Computed values

HSE06+SOC run on tetragonal Ag2AlBS4 [I-4], conduction electrons finished: thermopower at 600 K for a doping level of 1e+18 cm⁻³ = -443 μV K⁻¹, thermopower at 600 K for a doping level of 1e+19 cm⁻³ = -256 μV K⁻¹, thermopower at 600 K for a doping level of 1e+20 cm⁻³ = -121 μV K⁻¹
r²SCAN run on cubic Mn2Pd [Fd-3m], (100)-oriented surface (remark: perhaps lowered by a distortion) finished: surface energy per unit area = 0.40 J/m²
HSE run on dolomite-type B2MgO6Sn, Sn-on-Mg antisite (remark: further charges may be stable) finished: (0/2+) CTL above the VBM = 3.91 eV, (0/2+) CTL below the CBM = 1.93 eV
r²SCAN run on cubic O4Sc2Zn [Fd-3m], temp. 300 K finished: third-order anharmonic force in classically sampled thermal configurations as a percent of the harmonic force = 16, percent 4-phonon contribution to τ⁻¹ of heat-carrying phonons = 6, percentage of lattice thermal conductivity from wave-like tunnelling = 4
HSE run on UO2(SeO3) [P21/m], (101) surface, ending in 2 O over 2 O and O, from the bulk band edges finished: conduction band minimum below the vacuum level = 4.45 eV
r²SCAN+rVV10 run on TlCoPaSe3 [Cmcm] finished: N(E_F) with SOC = 0.22 per eV per atom
r²SCAN+rVV10 run on orthorhombic O2PbZn [Pmn21] finished: distance to the convex hull = 61 meV/atom, energy of cohesion = 4.03 eV atom⁻¹, density ρ = 8.00 g/cm^3, heat of formation with spin-orbit effects included = -1.350 eV atom⁻¹
PET-OMat-S (machine-learned potential) run on trigonal CoPdRu [P3m1] finished: mean atomic volume = 13.5 Å3/atom
HSE run on monoclinic Mn2MoP12 [C2/c] finished: theoretical band gap = 0.76 eV
r²SCAN run on orthorhombic Ba2Cu3DyO7 [Pmmm] finished: nearest-neighbour Cu–O distance = 1.85 Å, nearest-neighbour Dy–O distance = 2.38 Å, nearest-neighbour Ba–O distance = 2.73 Å
r²SCAN run on trigonal Ba3In2O9Pa [P-3m1] finished: net magnetization = 0.07 μB per atom
GFN1-xTB (tight binding) run on orthorhombic Nb15V [Cmmm] finished: mean atomic volume = 18.4 Å3/atom
r²SCAN run on orthorhombic AsGaSi [P212121], (100)-oriented surface finished: surface ionization potential = 4.55 eV
r²SCAN+SOC run on trigonal CuLaMgP2 [P3m1], holes (remark: The undoped crystal's own electrons and holes change the coefficient by 10 μV/K or more up to 10¹⁸ per cm³ at 600 K and up to 10¹⁹ at 900 K, and the second set's often at heavier doping and lower temperature too. Those values hang on the gap, and on giving electrons and holes the same relaxation time. r2SCAN usually makes a gap too narrow. HSE06 gives these bands a gap of 1.03 eV) finished: peak relaxation-time-normalized power factor at 600 K with S at least 100 μV K⁻¹ in absolute value = 25 ×10¹⁰ W/(m K² s)
r²SCAN+SOC run on monoclinic AsCu3S3Se [Cm], conduction electrons (remark: The undoped crystal's own electrons and holes change the coefficient by 10 μV/K or more up to 10²⁰ per cm³ at 300 K, up to 10²⁰ at 600 K and up to 10²¹ at 900 K, and the second set's often at heavier doping and lower temperature too. Those values, of which some even have their sign reversed, hang on the overlap, and on giving electrons and holes the same relaxation time. r2SCAN can close a real gap. HSE06 gives these bands a gap of 0.39 eV) finished: max. power factor/τ (T = 300 K) = 2.8 ×10¹⁰ W/(m K² s), max. power factor/τ (T = 600 K) = 9.7 ×10¹⁰ W/(m K² s), max. power factor/τ (T = 900 K) = 11 ×10¹⁰ W/(m K² s)
r²SCANh, of the electrons alone, at long wavelengths run on wolframite-type MgMoO4 [P2/c] finished: linear birefringence = 0.238, optical index n = 2.067; vs expt.: MgMoO4 (C2/m): refractive index = 1.82 (powder, at 589 nm, least principal value, grain immersion in white light)